Computed values

r²SCAN gives Mg2RuB6 (Pbam) a ratio of absorption cross-section to particle volume for a small sphere suspended in water at wavelengths of 400 to 700 nm of 11 μm²/μm³ and a ratio of absorption cross-section to particle volume for a small sphere suspended in water at wavelengths of 700 to 1350 nm of 6.6 μm²/μm³.
r²SCAN predicts that CaScGa (Pnma) has an electric field gradient (EFG) Vzz at calcium nuclei of -0.86 ×10²¹ V/m², a Ca-site field-gradient asymmetry parameter of 0.76, a magnitude of the Ca quadrupole coupling constant of 0.851 MHz, a position of the highest-frequency peak in the calcium NQR spectrum of 0.171 MHz, an electric field gradient (EFG) Vzz at scandium nuclei of 1.44 ×10²¹ V/m² and a Sc-site field-gradient asymmetry parameter of 0.46.
GGA-PBEsol predicts that LaAg2Si2 (I4/mmm) has a V/N of 19.1 Å³ per atom. As measured, it has a volume of 19.63 Å³/atom (diffraction).
r²SCAN predicts that AuSi4As2 (C2/m) (at the lattice parameters of AuSi4P2) has a mean density of states in a window of roughly ±0.2 eV centred on EF of 0.241 states/eV per atom.
HSE12 gives ScZrRuCu (P4mm) (remark: doubtful) an average Fermi velocity of 5.624 10⁵ m/s.
r²SCAN gives HfTi2Ni9 (P4/mmm) a modulus of elasticity in shear of 102 GPa, a Young's modulus of 264 GPa, a Poisson ratio (ν) of 0.29, a density ρ of 9.41 g/cm³, a B of 208 GPa and a universal anisotropy index (5G_V/GR + KV/KR − 6) of 0.26.
r²SCAN+U gives a neutral Cr vacancy (V_Cr) in Sr6YCr(BO3)6 (R-3) (in the chromium-rich limit) a ΔEf of 9.01 eV.
r²SCAN predicts that La8AuZn2 (C2/m) has an elastic constant C44 of 18.8 GPa, an elastic constant C55 of 8.2 GPa, an elastic constant C66 of 20.1 GPa, an elastic constant C15 of 1.1 GPa, an elastic constant C25 of -4.9 GPa and an elastic constant C35 of 0.2 GPa.
r²SCAN gives ScMg2Zn (I4/mmm) a phonon-limited resistivity along the most conductive direction at 300 K of 15.68 μΩ-cm.
r²SCAN+rVV10 gives MgSiO3 post-perovskite (Cmcm) a magnetic moment of 0.00 μB/atom.
PET-OMAD-S+D3(BJ) (machine-learned potential) gives YInAl2N4 (I-4) (+4.5% biaxial strain in the (001) plane) a softest optical mode frequency at q = 0 (negative if unstable) of 151.3 cm-1.
r²SCAN+rVV10 with HSE06 band edges predicts that a H vacancy (V_H) in C15H15NSe2 (P-1) (2i site, fractional coordinates 0.05, 0.47, 0.38, in equilibrium with the competing phases the host would decompose into) has a defect formation energy ΔHD,q (q = +1, EF = EV) of 1.02 eV, a defect formation energy ΔHD,q (q = 0, EF = EV) of 1.47 eV and a defect formation energy ΔHD,q (q = -1, EF = EV) of 4.39 eV.
HSE gives As2Ga2S3Te3 (R3m) ((0001) in-plane biaxial strain of +1%) a theoretical bandgap of 0.00 eV.
HSE predicts that CsNbS3 (Amm2) has an average electron effective mass of 0.73 m_0.
WC predicts that VFeSb (P6_3/mmc) (uniaxially strained by +3% along [1-100], zero transverse strain) (remark: doubtful) has a maximum site-projected spin moment of 0.001 μ_B and a spin polarization near the Fermi level of 16.58 %.
PET-OMat-S (machine-learned potential) predicts that NiAs-type IrSn (P63/mmc) (at 6 GPa) (remark: without LO-TO splitting) has a maximum zone-center phonon frequency (no LO-TO splitting) of 185 cm-1.